crystal, space group, system, lab value, method, volume [Å³ per atom]
cubic MoZr2Ti, Fm-3m, -, -, DFT (r2SCAN), 19.3
Ba2Zn2Sb3, C2/m, -, -, r²SCAN+rVV10, 31.3
rhombohedral TlSmSe2, R-3m, -, -, DFT-PBEsol, 28.8
tetragonal Ga2In2Ba, I4/mmm, pressure: 4 GPa, -, AM05, 23.6
orthorhombic Cu3AgPd2, Fddd, -, -, EAM (force field), 13.9
tetragonal Be7Mg5As8, P-42m, -, -, r²SCAN+rVV10, 18.6
CaMgNi2Ge2, P-3m1, -, -, DFT (r2SCAN), 17.0
Ge2P2S6, Pc, -, -, r²SCAN+rVV10, 22.8
triclinic Ba4GeN4, P-1, -, -, DFT (r2SCAN), 20.8
hexagonal AuSrAs, P6_3/mmc, -, -, DFT (r2SCAN), 24.8
SnSb3, R-3m, -, -, PET-MAD-S 1.6 (machine-learned potential), 30.9
monoclinic W2Ta2Sc3RbO16, P2/c, -, -, hybrid DFT (HSE06), 12.7
trigonal Hf2S, P-3m1, -, -, DFT (r2SCAN), 19.3
high-pressure UO3, -, -, UO3 (Pm-3m): volume = 17.82 Å³/atom (diffraction), DFT (r2SCAN), 13.5
W2RhCuAl8, P312, -, -, MS-B86bl, 14.8
monoclinic PdSeO4, C2/c, -, -, r²SCAN+rVV10, 14.0
hexagonal Sc2GeN, P6_3/mmc, -, -, MACE-MPA-0 (machine-learned potential), 15.5
antiperovskite Yb3SnO, Pm-3m, -, volume = 22.63 Å³/atom (diffraction), DFT (r2SCAN), 21.6
apatite Ca5P3O12F, -, -, volume = 12.51 Å³/atom (diffraction), PBE0, 12.5
orthorhombic Ge3I4Br2, Fdd2, -, -, r²SCAN+rVV10, 34.6
BaLa2Zn3, P4/mmm, -, -, PET-MAD-S 1.6 (machine-learned potential), 28.5
monoclinic AuPt7Zr2, C2/m, -, -, DFT (r2SCAN), 16.3
rhombohedral Al12Ga4GeAs15, R3m, -, -, DFT (r2SCAN), 22.9
monoclinic Hg2Zn3MgS5Se, Cm, -, -, DFT (LDA), 21.6